Simulation summary

CuCoMnO4 (P4_122, No. 91) | r2SCAN+U | magnetic moment per atom 0.43 Bohr magnetons per atom
WMoSe4 (P-6m2, No. 187), F(Se) center, site 2g at 0 0 0.37, in the growth that favours it most | r2SCAN+rVV10 with HSE06 band edges | defect formation energy of the +1 charge state for E_F at the valence band edge 1.09 eV | defect formation energy of the 0 charge state for E_F at the valence band edge 1.67 eV | defect formation energy of the -1 charge state for E_F at the valence band edge 3.07 eV
Ag2ZnIn2S5 (C222_1, No. 20), (401) surface | r²SCAN | specific surface energy 0.46 J m⁻²
AlSiCN (P3m1, No. 156) | r²SCAN | density 3.24 g/cm3 | signed distance to the hull of all other phases (positive above) 38 meV per atom | cohesion energy 6.09 eV atom⁻¹
Y6CO2N2 (C2/m, No. 12) | r²SCAN | ratio of absorption cross-section to particle volume for a small sphere suspended in water at wavelengths of 400 to 700 nm 25 μm²/μm³ | ratio of absorption cross-section to particle volume for a small sphere suspended in water at wavelengths of 700 to 1350 nm 15 μm²/μm³
HgZnTe2 (Cm, No. 8) | HSE06 + SOC | undoped electrical conductivity over relaxation time along the best-conducting direction at 600 K 0.0022 ×10¹⁸ per Ω m s | undoped electrical conductivity over relaxation time along the best-conducting direction at 900 K 0.043 ×10¹⁸ per Ω m s | undoped electrical conductivity normalised by relaxation time τ (second principal axis, 600 K) 0.0020 ×10¹⁸ per Ω m s | undoped electrical conductivity normalised by relaxation time τ (second principal axis, 900 K) 0.040 ×10¹⁸ per Ω m s | undoped electrical conductivity normalised by relaxation time τ (third principal axis, 600 K) 0.0019 ×10¹⁸ per Ω m s | undoped electrical conductivity normalised by relaxation time τ (third principal axis, 900 K) 0.038 ×10¹⁸ per Ω m s
Ba3TeO6 (R-3) | r²SCAN | B/G 3.84 | longitudinal acoustic velocity 4.45 km/s | v_t 1.96 km/s | average speed of sound 2.21 km/s | Debye temperature 248 K | κ_ph,min 0.66 W/(m K)
amorphous Al50Si34B16 oxide | r2SCAN+rVV10 (remark: a learned potential made the glass; this method failed its lab check; its conductivities tend to be low) | Allen–Feldman thermal conductivity κ_AF at T = 600 K 1.13 W/(m K)
C6H2B2Cl2O4 (P-1, No. 2) | r2SCAN+D3(BJ) | a-axis lattice constant 4.371 Å | cell length b 6.744 Å | lattice constant c 7.474 Å | density 1.871 g/cm3 | average distance from each atom to its closest neighbor 1.348 Å; vs experiment: a = 4.411, b = 6.761, c = 7.515 Å (100 K, diffraction, on the paper's own axes)
Ti7NbN8 (Fm-3m, No. 225) | r²SCAN | dimensionless electron–phonon coupling (EPC) strength λ 0.99 | percentage of the electron-phonon coupling constant λ from the three lowest branches 21 % | superconducting T_c 18 K | anisotropic superconducting transition temperature 19 K | superconducting transition temperature from the McMillan formula 19 K | Tc (Allen-Dynes) 20 K
BiSb3Te6 (R-3m), Bi vacancy | r2SCAN+rVV10 with HSE06 band edges | (0/-) CTL above the VBM 0.00 eV | (0/-) CTL below the CBM 0.52 eV | (-/2-) CTL above the VBM 0.00 eV | (-/2-) CTL below the CBM 0.52 eV | (2-/3-) CTL above the VBM 0.01 eV | (2-/3-) CTL below the CBM 0.51 eV
Mg3Zn4Ga4 (Immm, No. 71) | r²SCAN | average Bader charge of Mg 1.58 e | average Bader charge of Zn -0.35 e | average Bader charge of Ga -0.84 e